First-principles data

Q: What does r²SCAN+rVV10 give for a tetragonal AlInP$_{2}$(001) [zincblende (100)]/high-temperature BaGeO$_{3}$(001) stack?
A: The work of interfacial separation is 0.818 J m-2, the shortest film–substrate distance is 2.16 Å and the interfacial dipole shift is 1.82 eV.

Q: What does r2SCAN give for Ta$_{5}$Mn$_{24}$ (space group I-43m)?
A: The elastic stiffness constant C$_{11}$ is 217 GPa, the elastic stiffness constant C$_{12}$ is 16.3 GPa and the elastic stiffness constant C$_{44}$ is 60.5 GPa.

Q: What does r2SCAN give for BaRh2SnGe (space group I4mm)?
A: The free-carrier plasma energy without interband screening is 3.15 eV, the smallest principal Drude plasma energy ħω_p is 2.71 eV, the lowest plasmon frequency is 11.59 eV, the solar absorptance α$_{s}$ (opaque) is 49 %, the visible light transmission (VLT) through a 10 nm film is 29 % and the width of the hyperbolic region is 0.00 eV.

Task: estimate the r2SCAN result for Li$_{2}$In (space group I4/mmm) (on the lattice of Mg2In).
Answer: phonon-limited in-plane resistivity ρ$_{ab}$ at 300 K 12.08 μΩ-cm, e-ph resistivity at 300 K (I ∥ c) 27.25 μΩ-cm, dimensionless electron–phonon coupling λ$_{el}$-ph 0.577 and electron mean free path at 300 K 9.136 nm

Task: estimate the r2SCAN result for Ru$_{4}$Rh$_{5}$ (space group I4/mmm).
Answer: ρ 12.43 g/cm3, energy relative to competing phases 24 meV atom⁻¹, cohesion energy 5.80 eV per atom and density of states at the Fermi level 0.90 per eV per atom

Task: estimate the r2SCAN result for Sr3Ca2Al5Sn (space group P-6m2).
Answer: free-carrier plasma energy without interband screening 2.62 eV, smallest principal Drude plasma energy ħω_p 2.56 eV, lowest plasmon frequency 11.72 eV, solar absorptance α$_{s}$ (opaque) 46 %, visible light transmission (VLT) through a 10 nm film 22 % and width of the hyperbolic region 0.00 eV

Q: What does r²SCAN+U give for BaNiF$_{5}$ (space group P2$_{1}$2$_{1}$2$_{1}$)?
A: The hull distance is 0.0 meV atom⁻¹ and the ρ is 5.10 g/cm3.

Task: estimate the HSE06 result for wolframite-type magnesium tungstate.
Answer: computed energy gap 4.87 eV
Experimentally, it has an optical gap of 4.17 eV (at an unstated temperature, by ultraviolet–visible spectroscopy, on a sample made by solid-state reaction).

Q: What does r2SCAN give for the (2 0 -1) facet of NiCr$_{2}$S$_{4}$ (space group C2/m) (S termination above Cr)?
A: The computed surface band gap is 0.29 eV.

Q: What does r2SCAN give for LaPd$_{2}$Cd (space group R-3m)?
A: The phonon-limited in-plane resistivity ρ$_{ab}$ at 300 K is 16.11 μΩ-cm, the e-ph resistivity at 300 K (I ∥ c) is 44.91 μΩ-cm, the dimensionless electron–phonon coupling λ$_{el}$-ph is 0.381 and the electron mean free path at 300 K is 7.189 nm.

Task: estimate the HSE06 result for a substitutionally disordered alloy of (V$_{0.875}$Nb$_{0.125}$)$_{2}$O$_{5}$ (space group C2/c).
Answer: computed SOC-corrected band gap 2.83 eV, computed E$_{g}$ (direct) 3.06 eV and computed E$_{g}$ bowing factor -0.09 eV

Q: What does PET-MAD-S 1.6 (machine-learned potential) give for PtSe (space group P6$_{3}$/mmc)?
A: The atomic volume is 18.8 Å³ per atom.